Computed values

Within r2SCAN + SOC, mobile electrons in AlPd2Zr2Sb (space group I-42d) (remark: The undoped crystal's own electrons and holes change the coefficient by 10 μV/K or more up to 10¹⁸ per cm³ at 600 K and up to 10¹⁹ at 900 K, and the second set's often at heavier doping and lower temperature too. Those values hang on the gap, and on giving electrons and holes the same relaxation time. HSE06 gives these bands a gap of 0.79 eV) is found to have a S (900 K, doping 1e+18 cm⁻³) of -261 μV/K, a S (900 K, doping 1e+19 cm⁻³) of -363 μV/K, a S (900 K, doping 1e+20 cm⁻³) of -305 μV/K and a S (900 K, doping 1e+21 cm⁻³) of -131 μV/K.

Within r2SCAN+D3(BJ), Al2S2Se (space group C2/m) is found to have an electron effective mass of 0.58 m0.

Within r2SCAN+SOC, a v_Sn⁰ center in Sn3AuCa3Ge2 (space group P31m) (27 atoms/cell) is found to have an average DOS within approximately ±0.4 eV of the Fermi level of 0.350 states/eV per atom.

Within DFT-r2SCAN, PtPd2Ni (space group P4/mmm) is found to have a nearest-neighbour bond length d(Ni–Pt) of 2.71 Å and a minimum Pd–Pd interatomic distance of 2.71 Å.

Within r2SCAN+rVV10, non-crystalline In0.54Zn0.46O1.27 (remark: a learned potential made the glass) is found to have a κ_min (Cahill-Pohl, 300 K) of 0.88 W/m·K, a high-T Cahill-Watson-Pohl minimum thermal conductivity of 0.98 W/m·K, a longitudinal wave velocity of 4.85 km s⁻¹ and a S-wave velocity of 2.40 km s⁻¹.

Within DFT-r2SCAN, La2Ag2Sn (space group Immm) is found to have a σ_abs/V for a small spherical nanoparticle in water at λ = 400–700 nm of 20 μm²/μm³ and a σ_abs/V for a small spherical nanoparticle in water at λ = 700–1350 nm of 6.4 μm²/μm³.

Within r2SCAN+rVV10, the rhombohedral AgScO2(01-12)/orthorhombic RuAs2(101) interface is found to have an ideal work of separation (W_sep) of 1.33 J m-2, a closest atomic contact across the interface of 1.92 Å and an interface dipole of -0.821 eV.

Within DFT-r2SCAN, B6P (space group R-3m) is found to have an average QTAIM atomic volume of B of 7.2 Å³ and an average QTAIM atomic volume of P of 17.9 Å³.

Within DFT-HSE06, Ba2FeCu3Ga10 (space group Cm) (at 5 GPa) is found to have a calculated electronic band gap of 0.00 eV.

ScBi2K3S6 (space group C2/m) was studied in DFT-HSE06, where its calculated electronic band gap equals 2.63 eV.

Within r2SCAN+rVV10 with HSE06 band edges, F-43m BeTe(100) on I4/mmm SrO2(001) is found to have a valence band offset E_v(BeTe) − E_v(SrO2) of 2.57 eV and a conduction band offset E_c(BeTe) − E_c(SrO2) of 0.247 eV.

84R-SiC was studied in DFT-HSE06, where its mean atomic volume equals 10.3 Å3/atom. Experimentally, it has a volume of 10.36 Å³/atom (diffraction).

SnAl4Ga2LiAs7 (space group P3m1) was studied in DFT-r2SCAN, where its ΔH_f equals -0.53 eV per atom.

GeO2 (space group I4/m) was studied in DFT-HSE06, where its net magnetic moment μ equals 0.00 μB per atom.

Within DFT-PBEsol, Cd4MnS4Se (space group I-4) (no spin) is found to have a calculated electronic band gap of 0.00 eV.

Within DFT-r2SCAN, Al3PtCa (space group Pnma) is found to have a principal EFG component V_zz at the Ca site of 2.16 ×10²¹ V/m², an electric field gradient asymmetry η at the calcium nucleus of 0.46, an absolute value of the nuclear quadrupole coupling constant of calcium of 2.13 MHz and a highest-frequency Ca NQR line of 0.446 MHz.